DFT results

rubidium pentafluoroantimonate (Rb<sub>2</sub>SbF<sub>5</sub>) in Cmcm | hybrid DFT (HSE06) | computed lowest direct bandgap: 6.24 eV
Ba3WN4 in Pmn21 | hybrid DFT (HSE06) | computed lowest direct bandgap: 2.69 eV | computed E<sub>gap</sub> with SO coupling: 2.53 eV | computed direct gap E<sub>g</sub>,dir with spin-orbit coupling included: 2.68 eV
FeCuAsI in R-3m | r2SCAN+rVV10 | computed lowest direct bandgap: 0.36 eV
CdZnTeSe in I2<sub>1</sub>2<sub>1</sub>2<sub>1</sub> | r2SCAN+rVV10 | computed lowest direct bandgap: 1.16 eV | computed E<sub>gap</sub> with SO coupling: 0.95 eV
SrCuF6 in P-1 | hybrid DFT (HSE06) | computed lowest direct bandgap: 1.95 eV
lithium orthoniobate (Li<sub>3</sub>NbO<sub>4</sub>) in I-42m | hybrid DFT (HSE06) | computed lowest direct bandgap: 7.10 eV | density: 3.25 g/cm3 | energy relative to competing phases: 29 meV/atom
KLiPuCl<sub>6</sub> in P-31c | hybrid DFT (HSE06) | computed lowest direct bandgap: 2.98 eV
Y6ZnSi2S14 in P3 | hybrid DFT (HSE06) | computed lowest direct bandgap: 3.18 eV | computed E<sub>gap</sub> with SO coupling: 3.09 eV
Zr<sub>2</sub>RuPdBi<sub>2</sub> in I-42d | DFT (r2SCAN) | computed lowest direct bandgap: 1.08 eV | computed E<sub>gap</sub> with SO coupling: 0.76 eV
SrPdRhO6 in P312 | hybrid DFT (HSE06) | computed lowest direct bandgap: 1.26 eV
LaSe2 in P21/c | hybrid DFT (HSE06) | computed lowest direct bandgap: 1.28 eV | computed E<sub>gap</sub> with SO coupling: 0.75 eV | density: 6.29 g/cm3 | energy relative to competing phases: -5 meV/atom [experiment: LaSe2 (P21/c): band gap 1.06 eV (film, optical transmission)]
LaY<sub>3</sub>Cr<sub>4</sub>O<sub>12</sub> in Pm | hybrid DFT (HSE06) | computed lowest direct bandgap: 4.44 eV